Within r²SCAN, GaSiPN4 (Cc) is found to have a volume per atom of 10.8 Å3/atom.

PuPb2CsO6 (R3) was studied in r²SCAN, where its energy above the convex hull equals 107 meV atom⁻¹, its crystal binding energy relative to isolated atoms equals 4.52 eV per atom, its mass density equals 7.34 g/cm^3 and its DFT+SOC formation energy equals -1.861 eV per atom.

Mo8Ti (I4/mmm) was studied in r²SCAN, where its average Bader volume of Ti equals 10.1 Å³ and its average Bader volume of Mo equals 16.3 Å³.

CeLi2NaI6 (R3) was studied in r2SCAN+U, where its shortest Li–I distance equals 2.98 angstrom, its shortest Ce–I distance equals 3.15 angstrom and its shortest Na–I distance equals 3.16 angstrom.

PtSn2HfS8 (C2/m) ((100)-plane biaxial strain: +3%, cell clamped out of plane) was studied in HSE, where its lowest q = 0 optical phonon frequency ν_opt (minus sign if imaginary) equals 21.14 cm-1.

A dilute Cr solute in CaZnGe (P63/mmc) was studied in r²SCAN (remark: it replaces Zn; with a chemical potential of -0.36 eV for the replaced atom), where its solution enthalpy referenced to the pure solute element equals 0.76 eV.

Mn3Ba2Sb2O2 (I4/mmm) was studied in r²SCAN, where its formation energy from the elements equals -1.50 eV per atom.

NpCu2Br6 (P21/c) was studied in r2SCAN+rVV10, where its magnetic moment equals 0.00 μ_B/atom.

Within HSE, FeRuCaP2 (I-4m2) is found to have a calculated band gap E_g of 0.00 eV.

In2Ag2Ca (C2/m) was studied in r²SCAN, where its absorption cross section per unit volume of a small sphere in water from 400 to 700 nm equals 19 μm²/μm³ and its absorption cross section per unit volume of a small sphere in water from 700 to 1350 nm equals 5.3 μm²/μm³.

Within r2SCAN+SOC, the (11-20) face of TiNb3C2Ge2 (P3m1) (slab thickness = 7.9 Å) (remark: doubtful: it includes the strain energy of another functional's geometry) is found to have a surface energy per unit area of 2.31 J m⁻².

Within r²SCAN, ZnZr6As2 (P-62m) is found to have a spectral reflectance R(λ) at 450 nm of 45 %, a spectral reflectance R(λ) at 550 nm of 52 %, a spectral reflectance R(λ) at 633 nm of 56 % and a spectral reflectance R(λ) at 650 nm of 56 %.

Within r²SCAN, AlInTi4 (C2/m) is found to have a magnetic moment of 0.00 μ_B/atom.

Within r2SCAN+rVV10 with HSE06 band edges, Ge_P in black elemental phosphorus (under the most favorable growth conditions for the defect) is found to have a defect formation energy at the valence band maximum (q = 0) of 0.64 eV and a defect formation energy at the valence band maximum (q = -1) of 0.66 eV.

PuInCs2Br6 (P21/c) was studied in r2SCAN+U, where its volume per atom equals 41.7 Å3/atom.

Within r2SCAN+U, Am2GaMnO6 (P21/c) is found to have a formation energy from the elements of -2.71 eV per atom.

Within r2SCAN+rVV10, Co2Fe3Mn (Cmmm) (remark: doubtful: it includes the strain energy of another functional's geometry) is found to have a formation energy from the elements of -0.12 eV per atom.

Within HSE, P on S's site in SnS2 (R-3m) (site 6c at 0 0 0.25) (remark: further charges may be stable) is found to have an E(-/3+) - E_VBM of 1.33 eV and an E_CBM - E(-/3+) of 0.93 eV.

Within r2SCAN+rVV10, BaMn2Bi2 (I4/mmm) (at 0.5 GPa) is found to have a highest spin magnetic moment among all atomic sites of 4.340 μB. Measurements on BaMn2Bi2 (ThCr2Si2-type, I4/mmm) at ambient pressure find an ordered moment of 3.83 μB (single crystal, for Mn, 4 K, single-crystal neutron diffraction).

C12H6N4O2S2 (P21/c) was studied in r2SCAN+rVV10, where its zz component of the O electric-field-gradient tensor in its principal axis system equals 13.7 ×10²¹ V/m², its O-site field-gradient asymmetry parameter equals 0.22, its magnitude of C_Q(O) equals 8.50 MHz, its highest ν_NQR(O) equals 2.52 MHz, its zz component of the S electric-field-gradient tensor in its principal axis system equals 16.7 ×10²¹ V/m² and its S-site field-gradient asymmetry parameter equals 0.49.

Within r²SCAN, Ir2Ru3V (P-62m) is found to have a volume per atom of 13.6 Å3/atom.

N_O–Hf_Al in alpha-aluminium oxide (R-3c) was studied in PBE0, where its E_bind (positive means attraction) for Hf_Al^+ + N_O^+ -> (Hf_Al-N_O)^2+ equals -0.09 eV, its E_bind (positive means attraction) for Hf_Al^+ + N_O^0 -> (Hf_Al-N_O)^+ equals 0.11 eV, its E_bind (positive means attraction) for Hf_Al^+ + N_O^- -> (Hf_Al-N_O)^0 equals 0.91 eV, its E_bind (positive means attraction) for Hf_Al^0 + N_O^- -> (Hf_Al-N_O)^- equals 0.21 eV and its E_bind (positive means attraction) for Hf_Al^- + N_O^- -> (Hf_Al-N_O)^2- equals -0.13 eV.

half-Heusler PtScSb (F-43m) was studied in r²SCAN, where its modulus of rigidity (G) equals 60 GPa and its elastic modulus equals 156 GPa.

Sn_Sb in SnAlSbO6 (P-31c) (under the most favorable growth conditions for the defect) was studied in r2SCAN with HSE06 band edges (remark: further charges may be stable), where its defect formation energy at the valence band maximum (q = 0) equals 2.17 eV and its defect formation energy at the valence band maximum (q = -1) equals 3.55 eV.

Within DFT-LDA, Al3SeS (P2/m) is found to have an electronic density of states near the Fermi level (within about 0.2 eV) of 0.181 states/eV per atom.

Within GGA-PBEsol, BiSbTe2Se2 (C2/m) (2 + 2 superlattice) is found to have a volume per atom of 32.1 Å3/atom.

Hf3Ge2/O-terminated diamond (110) was studied in r2SCAN with HSE06 band edges (remark: this method failed its lab check), where its Schottky barrier height for electrons equals 3.07 eV and its Schottky barrier height for holes equals 2.23 eV.

Within GGA-PBEsol, orthorhombic Zn2BaAs2 is found to have a volume per atom of 22.4 Å3/atom. Measurements on Zn2BaAs2 (Pnma) find a volume of 23.19 Å³/atom (diffraction).

Within r²SCAN, AgBS2 (R3c) is found to have a modulus of rigidity (G) of 8.5 GPa, an elastic modulus of 23.5 GPa, a Poisson's ratio of 0.38, a mass density of 3.58 g/cm^3, a modulus of hydrostatic compression of 27.1 GPa and a Ranganathan–Ostoja-Starzewski anisotropy index of 2.5.

Al4AgSc5 (P4/mmm) was studied in r²SCAN, where its average Bader volume of Sc equals 12.5 Å³, its average Bader volume of Ag equals 26.9 Å³ and its average Bader volume of Al equals 26.1 Å³.

PbFr2Cl4 (I4/mmm) was studied in r2SCAN+rVV10, where its energy above the convex hull equals 17 meV atom⁻¹, its mass density equals 4.79 g/cm^3 and its DFT+SOC formation energy equals -1.877 eV per atom.

Within r²SCAN, V3ZnC (Cmcm) (remark: metallic, and in good metals electrons carry most of the heat) is found to have a bulk-to-shear modulus ratio of 1.96, a speed of sound (longitudinal) of 6.88 km/s, a shear wave velocity of 3.79 km/s, an average sound velocity of 4.23 km/s, a Θ_D of 551 K and an amorphous limit of the lattice thermal conductivity of 1.5 W m-1 K-1.